Computed values

Formula; Symmetry; Case; Method; Remark; Result; lab value
zincblende zinc oxide; -; -; DFT-LDA; -; average volume per atom 12 A^3/atom; ZnO (P63mc): volume 11.80 Å³/atom (diffraction)
tetragonal VLi5OF5; P4/mmm, #123; -; r2SCAN+U; -; formation energy per atom -3.0 eV per atom; -
hexagonal KYO4C; P-6m2, #187; -; r²SCAN; -; magnetic moment 0.0 μB per atom; -
monoclinic Cd3TeO6 (cadmium orthotellurate); P21/c, #14; -; HSE; -; theoretical electronic band gap 2.4 eV; -
tetragonal NbMnLiO4; P4322, #95; -; HSE03; not the ground state; largest local spin magnetic moment μ_spin 4.137 Bohr magnetons; -
Nd2Ti2O7; I4/mmm; -; r²SCAN; -; formation energy per atom -3.4 eV per atom; -
K2BaSbH; P4/mbm; -; HSEsol; -; theoretical electronic band gap 1.1 eV; -
orthorhombic GaDy3O6; Cmc21, #36; -; GGA-PBE; -; "ρ_calc 8.01 g cm⁻³; formation energy ΔEcp relative to the most competing phases 0 meV per atom"; -
trigonal ordered In0.5Ga0.5P; P3m1, #156; -; HSE06@PBE; -; theoretical electronic band gap 1.4 eV; In0.5Ga0.5P (alloy, F-43m): band gap 1.9 eV (298 K, direct, disordered, lattice-matched to GaAs, spectroscopic ellipsometry)
tetragonal Au4Ba; I4/mmm, #139; element: Au; r2SCAN, with a core hole; -; "average Au 4f7/2 binding energy (core-hole method) 83.98 eV; maximum Au 4f7/2 BE difference between sites 0.23 eV"; -
MgZnO2; P4/mmm; +1.6% biaxial strain in the (110) plane; HSE; -; theoretical electronic band gap 3.3 eV; Mg0.5Zn0.5O (alloy): band gap 4.5 eV (film)
orthorhombic CuCsO; Cmcm, #63; -; r²SCAN; -; average volume per atom 26 A^3/atom; volume 25.60 Å³/atom (diffraction)
trigonal TaTeSe; P3m1, #156; -; r2SCAN+rVV10; -; "transport spin polarization (negative if minority spins dominate) 0.0 %; rms Fermi velocity 4.95 10⁵ m/s; minimum plasma frequency over all directions 2.27 eV; ρλ figure of merit 15.2 10⁻¹⁶ Ω m²; ρλ along the best axis 11.6 10⁻¹⁶ Ω m²; ρ0λ along the worst transport axis 38.5 10⁻¹⁶ Ω m²"; -
zircon-type scandium arsenate; I41/amd, #141; -; HSE; -; theoretical electronic band gap 6.1 eV; -
AlB2-type MgB2; P6/mmm; -2.4% biaxial strain in the (11-20) plane, other dimensions held; GGA-PBE; -; "DOS near EF (about ±0.2 eV) 0.228 states/eV per atom; average vF 8.490 10⁵ m/s; intraband plasma frequency ωp (isotropic average) 7.265 eV; ⟨ρλ⟩ (orientational average) 8.638 10⁻¹⁶ Ω m²; E(ε) − E(0) 14.10 meV per atom; average in-plane stress (tensile positive) -10.30 GPa"; MgB2 (P6/mmm): plasma energy 6.3 eV (roughly, along c, from the spectral weight below 1.7 eV, at room temperature, by ellipsometry and reflectivity, on a single crystal)
orthorhombic IrRhCa; Imma, #74; -; phonons alone in PBEsol, at 300 K; -; electron mean free path at 300 K 2.6 nm; -
hexagonal ordered Ta0.5Nb0.5N; P-6m2, #187; 2 + 2 superlattice; PET-OMat-S (machine-learned potential); -; formation energy per atom -1.2 eV per atom; -
rhombohedral Ga2CuNi5; R-3m, #166; -; r²SCAN; -; "ρ_calc 9.20 g cm⁻³; formation energy ΔEcp relative to the most competing phases 34 meV per atom; atomization energy per atom 4.34 eV per atom; D(EF) 0.66 per eV per atom"; -
dhcp Al; P63/mmc; at 3 GPa; DFT-LDA; -; lowest zone-center optical phonon frequency (negative if imaginary) 92.63 cm-1; -
Tl3VO4; Imm2; -; r²SCAN; -; "largest principal effective mass of holes 1.78 m_0; splitting between the top two valence bands at the VBM 1.31 eV; minimum interband spacing to the next-higher band over near-edge electron states 0.28 eV; closest approach in energy of the top valence band to the next lower band around the VBM 1.03 eV"; -
orthorhombic ReTaY2N6; Pmn21, #31; -; r²SCAN; -; theoretical electronic band gap 0.2 eV; -
trigonal ordered Mg0.5Cd0.5Se; P3m1, #156; on the lattice of MgZnSe2; DFT-LDA; -; average electron effective mass 0.13 m_0; -
MgCdSSe; P3m1; (11-20) surface, 12.5 Å film; r²SCAN; -; surface energy γ 0.5 J/m2; -
cubic boron arsenide; F-43m, #216; +1.6% biaxial strain in the (111) plane; GFN1-xTB (tight binding); -; average volume per atom 13 A^3/atom; unstrained BAs (F-43m): volume 13.63 Å³/atom (diffraction)